{"compound": "GeP", "system": "nanosheet, bilayer, 180° twist, P on top of Ge", "method": "DFT-r2SCAN", "electron affinity χ [eV]": 4.57}
{"compound": "BaB2S4", "space_group": "R-3c", "method": "r2SCAN+rVV10", "density-of-states mass of conduction electrons [mₑ]": 3.3, "effective conduction band density of states (300 K) [cm^-3]": 1.5e+20, "energy distance from the lowest conduction band to the next [eV]": 0.00, "hole effective mass mh* [mₑ]": 1.7, "hole DOS effective mass [mₑ]": 5.2, "effective density of states in the valence band at 300 K [cm^-3]": 3e+20}
{"compound": "Ga5Ge3", "space_group": "P-1", "method": "DFT-r2SCAN", "magnetic moment per atom [μB per atom]": 0.00}
{"compound": "HfBi", "space_group": "P2_13", "method": "HSE12", "Poisson's ratio (Voigt–Reuss–Hill average)": 0.281, "longitudinal sound speed in the polycrystalline material [km s⁻¹]": 3.646, "aggregate shear-wave velocity VS [km s⁻¹]": 2.014, "elastic Debye temperature θD [K]": 232.7}
{"compound": "TaRuNiSi3", "space_group": "R3m", "method": "PET-OMat-S (machine-learned potential)", "Hill-averaged shear modulus GH [GPa]": 54.55, "Young's modulus E in the Hill approximation [GPa]": 147.9, "C11 [GPa]": 230.8, "C12 [GPa]": 133.5, "C13 [GPa]": 131.8, "C33 [GPa]": 287.5}
{"compound": "ZnAl2Se4", "space_group": "I-42m", "system": "-1% equibiaxial strain in (110)", "method": "MN15-L", "calculated minimum direct energy gap [eV]": 2.753, "measured": "unstrained ZnAl2Se4 (I-4): band gap 3.52 eV (13 K, optical energy gap)"}
{"compound": "Ba4Bi3FeO12", "space_group": "Im-3m", "method": "r2SCAN+U", "⟨V_Bader⟩(Ba) [Å3]": 23.2, "⟨V_Bader⟩(Bi) [Å3]": 13.2, "⟨V_Bader⟩(Fe) [Å3]": 8.0, "⟨V_Bader⟩(O) [Å3]": 14.0}
{"compound": "Y2TaNbSi2", "space_group": "P-4m2", "method": "DFT-PBEsol", "current-weighted MFP at 300 K [nm]": 5.7, "current polarization (j_maj − j_min)/(j_maj + j_min) [%]": 12}
{"compound": "ScNi2B4", "space_group": "Immm", "method": "DFT-r2SCAN", "magnitude of the Ni quadrupole coupling constant [MHz]": 9.46, "frequency of the uppermost Ni NQR line [MHz]": 4.73}
{"compound": "Heusler Co2ZrSn", "method": "DFT-r2SCAN", "ε′(633 nm)": 28, "imaginary part of the dielectric constant at a wavelength of 633 nm": 19}
{"compound": "NaAu3MnTe4", "space_group": "P-43m", "method": "DFT-HSE06", "calculated VBM–CBM gap [eV]": 0.00}
{"compound": "Ni3TiO5", "space_group": "P6_3/mmc", "method": "r2SCAN+U", "calculated VBM–CBM gap [eV]": 0.29}
{"compound": "AmZr2F11", "space_group": "Ibam", "method": "DFT-r2SCAN", "magnitude of the Am spin magnetic moment with spin-orbit coupling [μ_B]": 5.32, "net spin magnetic moment including spin–orbit interaction [μB per formula unit]": 5.85}
{"compound": "In (101)–MoC (10−10) interface", "method": "r2SCAN+rVV10", "ideal work of separation [J/m2]": 2.08, "Wad (capped at 2γ_metal) [J/m2]": 1.03, "contact angle (CA) [°]": 0, "interfacial separation [angstrom]": 2.14}
{"compound": "ZrNb2MoS8", "space_group": "P3m1", "method": "rVV10", "C33 [GPa]": 52.15, "C44 [GPa]": 5.82, "largest on-site spin moment [μ_B]": 0.336, "Poisson's ratio (Voigt–Reuss–Hill average)": 0.308}
{"compound": "NiPd7Pt4", "space_group": "P-3m1", "method": "DFT-r2SCAN", "bulk modulus K [GPa]": 210}